Calculated properties

## I4/mcm W5Si3(100) on Pmc21 AlGaN2(010) [wurtzite (10-10)]
r²SCAN+rVV10 results
minimum distance across the interface d_min: 1.91 Å
potential step due to the interface dipole: 0.11 eV

## Y3Ni4Ge4 (space group Immm, No. 71)
r²SCAN results
plasma frequency: 3.79 eV
r.m.s. Fermi speed: 3.92 ×10⁵ m/s
ρλ: 14.2 ×10⁻¹⁶ Ω m²
minimum plasma frequency: 3.13 eV
ħω_p (max): 4.29 eV
product of bulk resistivity and mean free path (ρ_0λ) along the optimal axis: 10.5 ×10⁻¹⁶ Ω m²

## germanium(II) selenide (space group C2/m, No. 12)
rev-vdW-DF2 results
bulk modulus B: 30 GPa
experiment: GeSe (Pnma): bulk modulus 37.9 GPa

## full-Heusler Co2FeSi(110)/cubic ZrRh3(110) interface
r²SCAN+rVV10 results
work of separation per unit area: 4.68 J m-2
minimum distance across the interface d_min: 2.39 Å
V_CPD: 0.505 eV

## C-type vanadium(III) metaphosphate
r²SCAN+U results
P_sp: 0.0 μC/cm2
ferroelectric switching barrier (upper bound): 2.3 meV per atom

## Zr2ON2 (space group P1, No. 1), p-type transport
HSE06 + spin-orbit coupling results
peak τ-scaled power factor σS²/τ at room temperature: 7.6 ×10¹⁰ W/(m K² s)
peak τ-scaled power factor σS²/τ at 600 K: 13 ×10¹⁰ W/(m K² s)
peak τ-scaled power factor σS²/τ at 900 K: 15 ×10¹⁰ W/(m K² s)

## Sc3ZnN (space group Pm-3m, No. 221), (110)-oriented surface, outermost layer a half-occupied layer of Sc, subsurface ScZnN
r²SCAN results
electron work function: 2.6 eV

## wurtzite GaN (space group P63mc)
r²SCAN's harmonic phonons results
zero-point correction to E_g from r2SCAN phonons, excluding lattice expansion: -186 meV
phonon-induced bandgap shift ΔE_g at room temperature (r2SCAN phonons, no thermal expansion): -237 meV

## MnPd3Au (space group C2/c, No. 15)
r²SCAN results
net magnetization: 0.0 μB per atom

## Ra2Ge (space group Pnma, No. 62)
r²SCAN results
ε_1 at 633 nm: 3.6
Im(ε) at 633 nm: 22

## Ca2CO4 (space group Pnma)
r²SCAN results
frequency of the lowest Γ-point optical mode (negative values denote imaginary frequencies): 64.69 cm⁻¹
direction-averaged optical dielectric constant: 2.978
isotropically averaged refractive index n(λ → ∞): 1.726

## PtCo3Pd (space group Imm2, No. 44)
MACE-MPA-0 (machine-learned potential) results
remark: without LO-TO splitting
highest Γ-point phonon frequency: 204 cm⁻¹

## MgZrGa (space group I4/mmm, No. 139)
r²SCAN results
ε_1 at 633 nm: 3.0
Im(ε) at 633 nm: 18

## BaSr2MnS4 (space group Cmcm)
r²SCAN+rVV10 results
E_above_hull: 41 meV per atom
cohesive energy (E_coh): 4.85 eV/atom
density: 3.85 g/cm3

## CsLiNbCl6 (space group P-31c, No. 163)
r²SCAN+rVV10 shifted to the HSE06 gap results
zero-frequency electronic refractive index: 1.76
electronic contribution to the dielectric constant: 3.08
refractive index at 589 nm: 1.71
long-wavelength birefringence: 0.007
birefringence at a wavelength of 589 nm: 0.078
threshold energy for direct absorption of 1 per micrometer: 1.70 eV

## ordered Mg0.25Cd0.75Te (space group P-43m, No. 215), interstitial H atom (H_i)
DD-RSH-CAM results
(+/−) defect level above the top of the valence band: 1.51 eV
(+/−) defect level below the bottom of the conduction band: 0.96 eV

## YNi2Ge2 (space group I4/mmm), dilute Co solute
r²SCAN results
remark: it replaces Ni
solution energy referenced to the solute chemical potential at saturation: -0.04 eV
solute relaxation volume: -0.1 Å³ per solute atom
impurity magnetic moment: 1.4 Bohr magnetons

## cesium hexafluoroiodate(V) (space group R-3m, No. 166)
r²SCAN results
atomic volume: 20 Å³/atom

## Sr2ZnAs2 (space group Cmc21)
r²SCAN+rVV10 results
P_sp: 11.0 μC/cm2
ferroelectric switching barrier (upper bound): 63.3 meV per atom
upper limit on the depth of the polar energy well: 63.3 meV per atom
ideal polarisation reversal field (upper limit): 46.0 MV/cm
total-energy difference E(nonpolar reference) − E(polar): 63.3 meV per atom

## Ba2Al2O5 (space group Imma)
r²SCAN results
E_above_hull: 141 meV per atom
cohesive energy (E_coh): 5.91 eV/atom
density: 5.54 g/cm3

## VIrGe (space group F-43m), (100) surface, ending in half a plane of Ir over VGe
r²SCAN results
mean of the two principal surface stresses (tension positive): 2.8 N/m

## Sc3Sb2Te (space group C2/m, No. 12)
OFR2 results
near-Fermi-level density of states (DOS, window half-width ≈ 0.2 eV): 0.398 states/eV per atom

## C7H7ClO2S (space group P2_1/c, No. 14)
r²SCAN+rVV10 shifted to the HSE06 gap results
RI at 589 nm (9° from the c axis): 1.65
refractive index at 589 nm for light polarized along b: 1.80
principal refractive index at 589 nm (axis close to the bc-plane normal): 1.91

## ordered Hg0.25Cd0.75Te (space group I-42m, No. 121), interstitial H atom (H_i), under the most favorable growth conditions for the defect
r²SCAN+rVV10 with HSE06 band edges results
formation energy with the Fermi level at midgap: 1.70 eV

## Zr5C4Sb (space group R-3m, No. 166)
r²SCAN results
net magnetization: 0.0 μB per atom

## Ba3SrP2N6 (space group P-3m1, No. 164)
r²SCAN results
zz component of the N electric-field-gradient tensor in its principal axis system: -3.61 ×10²¹ V/m²
asymmetry parameter of the electric field gradient at N: 0.38
magnitude of e²qQ/h at the N site: 1.79 MHz
highest NQR transition frequency for N: 1.51 MHz

## Ag3In (space group I4/mmm, No. 139)
r²SCAN+rVV10 results
atomic volume: 18 Å³/atom
experiment: Ag3In (Pm-3m): volume 17.79 Å³/atom (diffraction)

## C14H11NO2 (space group P-1)
r²SCAN+rVV10 results
CBM effective mass: 9.00 m_0

## V2Si2O7 (space group P-1, No. 2), 300 K
r²SCAN+U results
lattice contribution to the thermal conductivity: 7.4 W/m·K
isotope-pure lattice thermal conductivity (LTC): 7.4 W/m·K
lattice thermal conductivity κ_L for 100 nm grains: 5.1 W/m·K
thermal diffusivity α (lattice only): 2.9 mm²/s
isochoric volumetric heat capacity: 2.52 MJ/(m³ K)
heat-capacity-weighted phonon–phonon linewidth in per cent of frequency: 2.2

## TaNi4Al3 (space group R-3m, No. 166), (11-20)-oriented surface, treated as non-magnetic
r²SCAN results
electron work function: 4.6 eV

## Ca2H3Br (space group P-3m1), (11-20) surface, 11.6 Å film
HISS results
surface electron affinity: 0.9 eV

## Ba4AgAu2 (space group Pnma)
r²SCAN results
zz component of the Ag electric-field-gradient tensor in its principal axis system: -2.61 ×10²¹ V/m²
asymmetry parameter of the electric field gradient at Ag: 0.71